Values from experiment

TiAl(CrC)2 (P63/mmc, 12 atoms per cell, 295 K, powder X-ray diffraction) | experimental | unit cell volume 132.5 Å³